C8H8OS2 (P-1) (+1.5% biaxial strain in the (001) plane) was studied in r2SCAN+D3(BJ), where its computed Eg equals 2.2 eV. Within DFT-HSE06, Mn3K2Po4 (Ibam) is found to have a computed Eg of 2.0 eV. FeCuIBr3 (P1) was studied in DFT-HSE06, where its computed Eg equals 2.0 eV. Within G0W0 with spin-orbit coupling, ordered In0.25Al0.75N (Cm) is found to have a computed Eg of 4.0 eV. In2ZnGeAs4 (I-42m) was studied in DFT-HSE06, where its computed Eg equals 0.7 eV. Within DFT-PBEsol, SnTiScN (P-6m2) is found to have a computed Eg of 0.0 eV. Within DFT-HSE06, Au2UKSb2 (P-3m1) is found to have a computed Eg of 0.0 eV. In experiments on Ag2CrO4 (Pnma), the band gap is 1.74 eV (orthorhombic, powder, UV-vis diffuse reflectance). Within mTASK, Ag2CrO4 (Pnma) (on the r2SCAN structure) is found to have a computed Eg of 1.6 eV. Within DFT-HSE06, arsenopyrite-type RuSbS is found to have a computed Eg of 1.5 eV. Within TPSS, Bi3SbSe3 (P21/m) is found to have a computed Eg of 0.6 eV. Pd3Te2 (Ibam) was studied in DFT-r2SCAN, where its computed Eg equals 0.0 eV. ScCsS2 (P63/mmc) (on the lattice of CsTmS2) was studied in DFT-PBEsol, where its computed Eg equals 1.7 eV. B2NP (P3m1) (at 16 GPa) was studied in DFT-PBEsol, where its computed Eg equals 0.0 eV. Experimentally, BeTe (F-43m) has a band gap of 2.8 eV. NiAs-type beryllium telluride was studied in r2SCAN+rVV10, where its computed Eg equals 0.0 eV. ThCsSe2F (P21/m) was studied in r2SCAN+rVV10, where its computed Eg equals 2.9 eV. C16H14N2O4S (P-1) was studied in DFT-HSE06, where its computed Eg equals 3.1 eV. Within BLYP, NiPdGe2 (P21/m) is found to have a computed Eg of 0.0 eV. Within DFT-HSE06, Na6SeS5 (P-62m) is found to have a computed Eg of 2.1 eV. Within DFT-HSE06, C2H9N4O5P (P-1) is found to have a computed Eg of 6.4 eV. Within DFT-r2SCAN, CuNi2Y5 (I4/mcm) is found to have a computed Eg of 0.0 eV. Within r2SCAN+U, In3Fe5O12 (P-31m) is found to have a computed Eg of 1.7 eV. Ca4Sr2TeSe5 (C2) (+3.38% shear strain between [100] and [010]) was studied in vdW-DF-C09, where its computed Eg equals 2.0 eV. In the lab, Mo (Im-3m) shows a band gap of 0 eV (a metal, no gap). Within DFT-HSE06, Mo (Fd-3m) is found to have a computed Eg of 0.0 eV. When CaO (rocksalt, Fm-3m) is measured, the band gap is 6.9 eV. burnt lime (Cmmm) was studied in DFT-HSE06, where its computed Eg equals 4.1 eV.